Within r²SCAN+rVV10 with HSE06 band edges, Cl on S's site in BiS2 (C2/m) (site 4i at 0.16 0 0.84) is found to have a transition level (+/-) above Ev of 1.26 eV and a transition level (+/-) below Ec of 0.43 eV.
Within HSE06+SOC, mobile electrons in 2H-gallium antimonide is found to have a maximum PF/τ at 300 K of 20 ×10¹⁰ W/(m K² s), a maximum PF/τ at 600 K of 69 ×10¹⁰ W/(m K² s) and a maximum PF/τ at 900 K of 130 ×10¹⁰ W/(m K² s).
WSTe on Mo0.5W0.5Se2 was studied in r²SCAN+rVV10, where its interlayer binding energy per unit area equals 18.31 meV/Å², its interfacial distance equals 3.744 Å and its interface dipole Δ equals -0.119 eV.
Within SG4, neutral O_{i} in Ta3AlB8 (No. 191) (48-atom cell) is found to have an electronic DOS in a window of about ±0.4 eV centered on the Fermi energy of 0.231 states/eV per atom.
MnTcO4F (No. 12) was studied in HSE06, where its theoretical E_gap equals 2.2 eV.
Within r²SCAN, YCu2GaSi (I4mm) is found to have an ε2^inter(3 eV) of 11 and an ε2^inter(5 eV) of 9.1.
C5H4N2O7U (No. 14) was studied in r²SCAN+rVV10, where its effective density of states in the valence band at 300 K equals 5.1e+20 cm^-3 and its splitting of the top two valence bands equals 0.00 eV.
KPbBr3 (R3c) was studied in r²SCAN+rVV10, where its splitting of the top two valence bands equals 0.96 eV.
Ta2GaB (No. 194) was studied in GGA-PBEsol, where its volume per atom equals 15 Å³/atom.
NbMoGa8 (Pm-3m) was studied in r²SCAN, where its shear elastic modulus equals 52 GPa and its modulus of elasticity in tension equals 131 GPa.
Within r²SCAN+rVV10, Ca2LaZn2Si2 (No. 166) is found to have a volume per atom of 25 Å³/atom.
HfTiInN (No. 186) (no spin) was studied in r²SCAN, where its volume per atom equals 16 Å³/atom.
TiVAl2 (I4/mmm) was studied in r²SCAN, where its reflectance at a wavelength of 450 nm equals 54 %, its reflectance at a wavelength of 550 nm equals 53 %, its reflectance at a wavelength of 633 nm equals 52 % and its reflectance at a wavelength of 650 nm equals 53 %.
The (0 1 0) surface of MnCo2 (No. 63) (19.0 Å film) was studied in GGA-PBEsol (remark: doubtful), where its net magnetization equals 0.3 μB per atom.
Within r²SCAN, NaInS2 (No. 166) is found to have an electron Fröhlich parameter αe of 1.46, a polaronic binding energy of a conduction electron of 55 meV, a polaron mass for electrons of 0.56 mₑ, a Fröhlich electron-phonon coupling parameter for holes of 2.36, an E_bind of the hole polaron of 90 meV and a hole-polaron mass m_pol of 1.7 mₑ.
Within r²SCAN+rVV10, Ag2MnSnSe4 (Pmn21) is found to have a volume per atom of 27 Å³/atom.
Within diffusion Monte Carlo on cohesion (with LDA's fixed nodes), Ca3SbN (No. 221) is found to have an E_coh (DMC) of 3.79 eV per atom.
V8Mn2Fe (C2/m) was studied in r²SCAN, where its heat of formation equals 0.0 eV per atom.
Na2MgMoO4 (No. 10) was studied in r²SCAN+U, where its energy above the convex hull equals 18 meV/atom and its theoretical density equals 4.34 g/cc.
Ba2SnSe3F2 (No. 62) was studied in r²SCAN+rVV10 and r²SCAN, where its electron Fröhlich parameter αe equals 2.53 and its effective longitudinal optical phonon frequency equals 28 meV.
Within r²SCAN, Mg3In2Al (Cmmm) is found to have a ⟨q_Bader⟩(Mg) of 1.45 e, a ⟨q_Bader⟩(In) of -1.58 e and a ⟨q_Bader⟩(Al) of -1.19 e.
ordoñezite (zinc antimonate) was studied in r²SCAN, where its volume per atom equals 11 Å³/atom. In experiments on it, the volume is 11.19 Å³/atom (diffraction).
Within r²SCAN, Bi2SbS4 (No. 74) (+1% uniaxial strain along [100]) is found to have a longest Bi–X distance (X = first-shell neighbor) of 2.893 Å.
Within HSE06, without spin-orbit coupling, K2ZnO2 (No. 72) (wavelength: 320, thickness: 2000, diameter: 50, bias: 3, gap: HSE06, bands: semilocal) is found to have a theoretical photodiode Eg of 3.71 eV.